We ran PET-OMat-S (machine-learned potential) on ordered CuSnAs$_{0.5}$PSb$_{0.5}$ in C2, No. 5 and found that its Hill-averaged shear modulus G$_{H}$ is 16.23 GPa, its modulus of elasticity (Hill average) is 44.78 GPa, its maximum zone-centre vibrational frequency of the computational cell is 310.1 cm⁻¹, its Cu$_{2}$Sn$_{2}$P$_{3}$Sb–Cu$_{2}$Sn$_{2}$As$_{3}$Sb mixing energy (C2 endmembers as reference) is -2.438 meV per atom, its Poisson's ratio (Voigt–Reuss–Hill average) is 0.380 and its polycrystalline longitudinal elastic wave velocity v$_{l}$ is 3.959 km/s.
We ran r2SCAN+rVV10 on Pb$_{2}$CdSnCl$_{8}$ in P2/m, No. 10 and found that its average volume of lead atoms by Bader partitioning is 24.1 Å³, its average volume of cadmium atoms by Bader partitioning is 16.1 Å³, its average volume of tin atoms by Bader partitioning is 22.8 Å³ and its average volume of chlorine atoms by Bader partitioning is 32.5 Å³.
We ran r2SCAN+rVV10 on the Mg$_{6}$Se$_{5}$S(10$\bar{1}$) surface in C2/m, No. 12 and found that its E$_{surf}$ is 0.53 J/m2.
We ran r2SCAN+U on 2H-cesium nickel trifluoride and found that its magnetic moment at the Ni site is 1.73 μ_B and its magnetic moment at the F site is 0.07 μ_B. Experimentally, CsNiF3 (P63/mmc) has an ordered moment of 2.26 μB (for Ni, neutron diffraction).
When ScHf$_{3}$N$_{4}$ in Pm$\bar{3}$m, No. 221 is calculated with Eliashberg theory (on r2SCAN's linear response, with PBEsol's spin-orbit correction), the r2SCAN superconducting coherence length in the clean limit, including any spin-orbit correction is 166 nm, the r2SCAN λ⟨ω²⟩ with spin-orbit correction where applied is 1064 meV² and the electron-phonon-coupling-weighted log-average phonon energy is 28.7 meV.
When the H$_{i}$–O$_{C}$ pair in 4H-silicon carbide is calculated with hybrid DFT (HSE06), the magnetic moment (q = +3) is 0 μ_B, the magnetic moment (q = +1) is 0 μ_B and the magnetic moment (q = -1) is 0 μ_B.
We ran DFT (r2SCAN) on CsMgSbBr$_{6}$ in P312, No. 149 (under 3 GPa) and found that its volume per atom is 33.3 Å^3/atom.
When Ra$_{2}$ThS$_{4}$ in Pbam, No. 55 is calculated with r2SCAN+rVV10 shifted to the HSE06 gap, the refractive index n (λ → ∞) is 2.21, the electronic part of the relative permittivity (ε$_{el}$) is 4.90, the refractive index at a wavelength of 589 nm is 2.31, the double refraction at long wavelengths is 0.047, the birefringence value (Δn) at λ = 589 nm is 0.059 and the Abbe number (ν$_{d}$) is 17.
When scheelite-type thallium(I) perrhenate is calculated with r2SCAN+rVV10, the magnetic moment per atom is 0.00 Bohr magnetons per atom.
We ran DFT (r2SCAN) on AgSnP$_{14}$ in Pnma, No. 62 and found that its partial DOS of Ag 4d states at E$_{F}$ per eV and Ag atom is 0.12, its partial DOS of Sn 5s states at E$_{F}$ per eV and Sn atom is 0.24, its partial DOS of Sn 5p states at E$_{F}$ per eV and Sn atom is 0.66 and its partial DOS of P 3p states at E$_{F}$ per eV and P atom is 0.19.
We ran hybrid DFT (HSE06) on Pb$_{3}$InO in Pm$\bar{3}$m, No. 221 and found that its density of electronic states g(E) within roughly 0.2 eV on either side of the Fermi level is 0.311 states/eV per atom.
We ran hybrid DFT (HSE06) on CsRbMgBr4 in P21/m and found that its calculated E$_{gap}$ is 5.35 eV.